First-principles data

mBEEF gives LaRu2GeP (space group I4mm, tetragonal) (+1% equibiaxial strain in (001)) a volume of 17.7 Å³/atom.
HSE06 gives BaCuP (space group P-6m2, hexagonal) a calculated smallest direct band-gap energy Eg,dir of 0.74 eV, a calculated fundamental gap including spin–orbit effects of 0.30 eV and a calculated lowest direct energy gap with spin–orbit effects of 0.73 eV.
r²SCAN gives Rb2NpO4(O2) (space group Immm, orthorhombic) an O–O nearest-neighbor distance of 1.33 Å, a nearest-neighbour bond length d(Np–O) of 1.88 Å and a nearest-neighbour bond length d(Rb–O) of 2.85 Å.
Experiment gives unstrained WO3 (Pm-3m) a = 3.772 Å (powder). Experiment gives unstrained WO3 (monoclinic, P21/c) a density of 7.2 g/cm³. HSE06 gives cubic WO3 (+1.2% equibiaxial strain in (111)) an a of 3.796 Å, a ρ of 7.044 g/cm^3, an average nearest-neighbor distance of 1.898 Å, a shortest W nearest-neighbour distance of 1.898 Å, a maximum first-shell W–neighbour separation r_max of 1.898 Å and a strain along the (111) plane normal of -1.386 %.
r²SCAN gives Ti3C2O (space group C2/m, monoclinic) a reflectivity for light of wavelength 450 nm of 34 %, a reflectivity for light of wavelength 550 nm of 27 %, a reflectivity for light of wavelength 633 nm of 33 % and a reflectivity for light of wavelength 650 nm of 37 %.
r²SCAN+rVV10 predicts that C10H7NO2 (space group P-1, triclinic) has a nearest-neighbour bond length d(C–H) of 1.08 Å, a nearest-neighbour bond length d(C–O) of 1.20 Å, a nearest-neighbour bond length d(C–N) of 1.30 Å and a C–C nearest-neighbor distance of 1.35 Å.
optPBE-vdW gives MgFe4Ga3 (space group R-3m, rhombohedral) (external pressure of 8 GPa) a DOS within ~0.2 eV of EF of 1.116 states/eV per atom, a spin polarization around the Fermi energy of -63.80 % and a maximum local spin moment of 1.425 μ_B.
HSE06 gives BiInO3 (space group Pna21, orthorhombic) a calculated energy band gap of 4.18 eV.
r²SCAN gives CaGa3Ge (space group Cm, monoclinic) a volume of 20.7 Å³/atom.
r²SCAN predicts that Ba3Ge2N4 (space group C2/m) has a volume of 19.6 Å³/atom.
r²SCAN with HSE06 band edges gives molybdenum monoboride/diamond(001) (remark: this method failed its lab check) an n-SBH of 4.70 eV and a p-SBH of 0.59 eV.
AM05 gives TiO2 (space group P6222, hexagonal) (starting from the P3221 structure) an energy relative to the P63/mmc phase of 15.24 meV atom⁻¹.
PBEsol+DMFT predicts that TaMoSi2As2 (space group P4mm, tetragonal) has a largest lasting magnetic moment of any d shell in the paramagnetic regime of 0.128 μ_B, a maximum instantaneous local moment of a d shell of 1.729 μ_B and a quasiparticle mass enhancement of 1.064.
PBEsol predicts that KTlCu2Br3Cl (space group P1, triclinic) has a bulk modulus B0 of 12 GPa.
r²SCAN gives the CaBe(CO3)2(10-1) surface (space group C2, monoclinic) a surface energy per unit area of 0.59 J m⁻².
r²SCAN gives YPd5Ag2 (space group I4/mmm) an unscreened free-carrier plasma energy ħω_p of 4.02 eV, an energy of the lowest plasmon mode of 8.06 eV, a LSPR quality factor −ε′/ε″ (λ = 633 nm) of 0.10, a solar absorptivity of the opaque material of 42 %, a luminous transmittance T_lum for a 10 nm thin film of 23 % and a hyperbolic window width of 0.00 eV.
r²SCAN+U gives perovskite KNiF3 (space group Pm-3m) an electron density-of-states effective mass of 5.0 m_e, a Nc at 300 K of 2.8e+20 cm⁻³, a CB1–CB2 separation within the CBM spin channel of 0.35 eV, an effective mass of a hole (m*h) of 15 m_e, a DOS effective mass m*_DOS (holes) of 42 m_e and a valence-band effective DOS at 300 K of 6.7e+21 cm⁻³.
r²SCAN gives In4AlAs3Sb2 (space group Imm2, orthorhombic) a bulk modulus B0 of 54 GPa.
r²SCAN predicts that CsRe(H3PO4)(HPO4)2 (space group P-1, triclinic) has a largest spin magnetic moment in an atom-centered sphere of 0.67 μ_B.
r²SCAN, of the electrons alone, at long wavelengths predicts that Ge3SiS8 (space group P-4, tetragonal) has an optical anisotropy Δn of 0.045 and a refractive index n of 2.286.
r²SCAN predicts that Cu2MgSiSe2S2 (space group C2, monoclinic) (remark: signs depend on the cell's orientation) has a piezoelectric strain coefficient d14 of 3.4 pC/N, a piezoelectric strain coefficient d16 of -4.5 pC/N, a piezoelectric strain coefficient d21 of -1.4 pC/N, a piezoelectric strain coefficient d22 of -0.7 pC/N, a piezoelectric strain coefficient d23 of 2.0 pC/N and a piezoelectric strain coefficient d25 of 0.7 pC/N.
r²SCAN gives Ag2Be2F7 (space group C2/m) a splitting between the top valence band and the next same-spin band of 0.28 eV.
r²SCAN+U+rVV10 and HSE06 gives Tl2Ni(H2P2O7)2·2H2O (space group P-1, triclinic) a highest infrared-active longitudinal optical mode frequency of 3433 cm-1.
MS1 predicts that Cu2Ga2STe3 (space group C2, monoclinic) has a volume of 24.8 Å³/atom.